First-principles data

W(AsO3)(AsO4) (space group C2) by r2SCAN+U → calculated band gap 2.57 eV
skutterudite CoSb3 by HSE06 → calculated band gap 0.77 eV [expt.: band gap 0.2 eV (skutterudite, approximate value)]
SrTiP2O8 (space group C2/m) by DD-RSH-CAM → calculated band gap 6.66 eV [expt.: SrTiP2O8 (phase not stated): optical gap 3.6 eV (UV absorption edge, UV-Vis absorption)]
HfMoSb4 (space group Cm) by LDA → calculated band gap 0.00 eV
Ag5Sn (space group R32) by AM05 → calculated band gap 0.00 eV
PtS6F2 (space group C2/m) by mBJ → calculated band gap 2.47 eV
LaSBr (space group P21/c) by r2SCAN+rVV10 → calculated band gap 3.03 eV
MoUC2 (space group Pnma) by HSE06 → calculated band gap 0.00 eV
CdMgTe2 (space group Cm), (010) facet, 11.4 Å thick film by HSE03 → calculated band gap 2.48 eV
BaGe2P2 (space group P42mc) by HSE06 → calculated band gap 1.25 eV
Al6P3AsSb2 (space group P3m1), +1% strain applied along the [0001] axis by mBEEF → calculated band gap 0.73 eV
CH3F (space group P21/c) by HSE12s → calculated band gap 9.34 eV
PuCa3Te4 (space group P4/mmm) by HSE06 → calculated band gap 0.00 eV
Nb2SrO6 (space group P63/mcm) by HSE06 → calculated band gap 5.23 eV [expt.: Nb2SrO6 (P21/c): band gap 4.18 eV (powder, UV-vis diffuse reflectance absorption edge)]
Nb5As4 (space group I4/m) by r2SCAN → calculated band gap 0.00 eV
AlCu2Sr2 (space group Immm), in the unit cell of Sr2Zn2Al by PBEsol → calculated band gap 0.00 eV